First-principles data

Task: estimate the r²SCAN result for CaNbRh2 in P4/mmm.
Answer: bulk resistivity times mean free path along the axis where the product is largest 15.6 ×10⁻¹⁶ Ω m²

Q: What does r2SCAN+rVV10 give for cubic GeTe(100) covered by cubic CdTe(100)?
A: The work per unit area to separate the interface into two free surfaces is 0.356 J/m^2, the minimum interfacial distance is 3.01 Å and the interface dipole Δ is 0.355 eV.

Q: What does r2SCAN+rVV10 give for Cs3CeAc3Se8 in R-3m?
A: The Bader volume averaged over Cs sites is 39.9 Å3, the Bader volume averaged over Ce sites is 20.0 Å3, the Bader volume averaged over Ac sites is 26.5 Å3 and the Bader volume averaged over Se sites is 42.3 Å3.

Task: estimate the r2SCAN+rVV10 shifted to the HSE06 gap result for C16H18O4 in P2_1/c.
Answer: long-wavelength limit of the optical refractive index n∞ 1.73, ε∞ 3.01, n at 589 nm 1.78, birefringence Δn at long wavelengths 0.224, Δn at 589 nm 0.255 and Vd 24

Task: estimate the r²SCAN result for Fe5Zn in Cmmm.
Answer: mean atomic volume 12.0 A^3/atom

In the lab, GdN (Fm-3m) shows a formation enthalpy of -331 kJ/mol (rock salt).
Q: What does BEEF-vdW give for B1 gadolinium mononitride?
A: The E_f is -1.53 eV per atom.

Task: estimate the r2SCAN+rVV10 result for AuAl5Te8 in P-42m.
Answer: 1D u_rms(Au) at 298 K 0.187 Å, 1D u_rms(Al) at 298 K 0.114 Å and 1D u_rms(Te) at 298 K 0.115 Å

Task: estimate the r²SCAN result for Na4WO5 in P-1.
Answer: E above hull 0.0 meV atom⁻¹, cohesive energy 4.82 eV per atom, volumetric mass density 4.98 g/cm³ and heat of formation with spin-orbit effects included -2.170 eV per atom

Task: estimate the r2SCAN + spin-orbit coupling result for holes in the valence band of CuAu-I Ga0.5Al0.5As.
Answer: thermopower at 900 K for a doping level of 1e+18 cm⁻³ 659 μV K⁻¹, thermopower at 900 K for a doping level of 1e+19 cm⁻³ 462 μV K⁻¹, thermopower at 900 K for a doping level of 1e+20 cm⁻³ 272 μV K⁻¹ and thermopower at 900 K for a doping level of 1e+21 cm⁻³ 121 μV K⁻¹

Q: What does HSE06 + spin-orbit coupling give for electrons as charge carriers in Sr2CaP4 in Fdd2?
A: The thermopower at 300 K for a doping level of 1e+18 cm⁻³ is -506 μV K⁻¹, the thermopower at 300 K for a doping level of 1e+19 cm⁻³ is -314 μV K⁻¹, the thermopower at 300 K for a doping level of 1e+20 cm⁻³ is -148 μV K⁻¹ and the thermopower at 300 K for a doping level of 1e+21 cm⁻³ is -48 μV K⁻¹.

Task: estimate the r²SCAN result for Sr2Au3GaAl4 in P-4m2.
Answer: shear modulus G 29.9 GPa, modulus of elasticity 79.7 GPa, Poisson's ratio 0.33, volumetric mass density 7.41 g/cm³, bulk modulus 78.4 GPa and universal anisotropy index A^U 0.26

Task: estimate the OFR2 result for Ti6GaSi in P-6m2 (remark: doubtful: it includes the strain energy of another functional's geometry).
Answer: E_f -0.40 eV per atom

In the lab, K2Si4O9 (P63/m) shows a volume of 12.00 Å³/atom (diffraction).
Q: What does MS2 give for potassium tetrasilicate in P6_3/m?
A: The mean atomic volume is 12.0 A^3/atom.

Q: What does r²SCAN give for Y2Rh in C2/m?
A: The plasma frequency ωp is 2.89 eV, the RMS Fermi velocity is 3.05 ×10⁵ m/s, the interconnect figure of merit ρλ is 19.5 ×10⁻¹⁶ Ω m², the smallest intraband plasma frequency is 2.34 eV, the maximum plasma frequency is 3.14 eV and the ρλ product along the best axis is 16.8 ×10⁻¹⁶ Ω m².

Q: What does HSE give for La5TaN6 in C2/m?
A: The calculated energy gap is 0.00 eV.

Q: What does Boltzmann equation in PET-MAD, on a structure that the potential relaxed and DFT didn't give for ScAsTe3 in R3m (temperature: 300)?
A: The proportion of lattice thermal conductivity due to interband phonon tunnelling at 300 K (Boltzmann transport, machine-learned interatomic potential) is 7.38 %, the four-phonon scattering rate normalized to the total rate for heat-carrying phonons at 300 K (BTE with MLP force constants) is 12.5 %, the Λ50 at 300 K (phonon BTE, MLIP) is 17.0 nm, the a-axis lattice thermal conductivity at 300 K (BTE, machine-learned potential) is 2.49 W/m-K, the κ_lat along the b axis at 300 K from the phonon Boltzmann equation with a machine-learned potential is 2.49 W/m-K and the κL along c at 300 K (MLIP-BTE) is 0.59 W/m-K.

Q: What does HSE12s give for Na3VSSe3 in R3m?
A: The mean atomic volume is 43.2 A^3/atom.

Q: What does r²SCAN give for Y2Pd12BiAs in I4/mmm?
A: The mean atomic volume is 16.8 A^3/atom.

Task: estimate the HSE06 + spin-orbit coupling result for Bi2TeSe2 in R3m.
Answer: thermoelectric power of the undoped crystal at 300 K with density-of-states scattering -89 μV K⁻¹, thermoelectric power of the undoped crystal at 600 K with density-of-states scattering -79 μV K⁻¹ and thermoelectric power of the undoped crystal at 900 K with density-of-states scattering -66 μV K⁻¹

Q: What does r²SCAN give for GeTaN3 in P6_1?
A: The mean atomic volume is 14.8 A^3/atom.

Task: estimate the r²SCAN result for NdIrIn2 in Cmcm.
Answer: dNN(Ir–In) 2.78 Å and dNN(Nd–Ir) 2.99 Å

Task: estimate the r²SCAN result for Zr3VZn8 in R3m.
Answer: bulk resistivity times mean free path along the axis where the product is largest 34.5 ×10⁻¹⁶ Ω m² and current spin polarisation P -34 %

Task: estimate the HSE06 + spin-orbit coupling result for holes in Tl2TeBr6 in P4/mnc.
Answer: peak relaxation-time-normalized power factor at 300 K 15 ×10¹⁰ W/(m K² s), peak relaxation-time-normalized power factor at 600 K 20 ×10¹⁰ W/(m K² s) and peak relaxation-time-normalized power factor at 900 K 20 ×10¹⁰ W/(m K² s)

Task: estimate the PET-OMat-S (machine-learned potential) result for Zr4RhMn in I422.
Answer: compression modulus 113 GPa

Task: estimate the r2SCAN with HSE06 band edges result for Mn at an interstitial site in 3C-carborundum in F-43m (remark: further charges may be stable).
Answer: double donor level (+2/+1) above Ev 1.35 eV, double donor level (+2/+1) below Ec 0.88 eV and donor level (+1/0) below Ec 0.04 eV

Task: estimate the r2SCAN+rVV10 result for Ba4In6Bi7 in Im-3m.
Answer: main component Vzz of the EFG tensor at Ba 7.59 ×10²¹ V/m², EFG asymmetry parameter η at the Ba site 0.00, magnitude of CQ(Ba) 43.3 MHz and highest-frequency Ba NQR line 21.7 MHz

Q: What does r2SCAN+rVV10 give for La4GePTe2 in P2/m?
A: The density of states at the Fermi level with spin-orbit coupling is 0.31 per eV per atom.

Task: estimate the r2SCAN with HSE06 band edges result for S vacancy in NaCuZrS3 in Cmcm (site 8f at 0 0.37 0.56, in the growth that favours it most).
Answer: defect formation energy at the valence band maximum (q = +2) 0.15 eV and defect formation energy at the valence band maximum (q = 0) 2.42 eV

Task: estimate the r2SCAN + spin-orbit coupling result for Al2Te5 in C2/m (remark: The undoped crystal's own electrons and holes change the coefficient by 10 μV/K or more up to 10¹⁸ per cm³ at 900 K, and the second set's often at heavier doping and lower temperature too. Those values hang on the gap, and on giving electrons and holes the same relaxation time. r2SCAN usually makes a gap too narrow. HSE06 gives these bands a gap of 1.38 eV).
Answer: intrinsic electrical conductivity divided by the relaxation time at 600 K 0.00011 ×10¹⁸ per Ω m s and intrinsic electrical conductivity divided by the relaxation time at 900 K 0.0080 ×10¹⁸ per Ω m s

Q: What does r2SCANh give for NaTiOF3 in Ama2?
A: The net magnetic moment μ is 0.00 μB per atom.

Q: What does r²SCAN give for CaLa2Pt in Cmcm?
A: The colour parameter L* is 82, the CIELAB red-green coordinate a* is -4, the CIELAB b* is 11 and the C* is 12.

Q: What does r2SCAN+rVV10 with HSE06 band edges give for the trigonal La2O3(0001)/tetragonal TeO2(110) interface?
A: The valence band offset of the film with respect to the substrate is -0.419 eV and the conduction band offset of the film with respect to the substrate is 0.730 eV.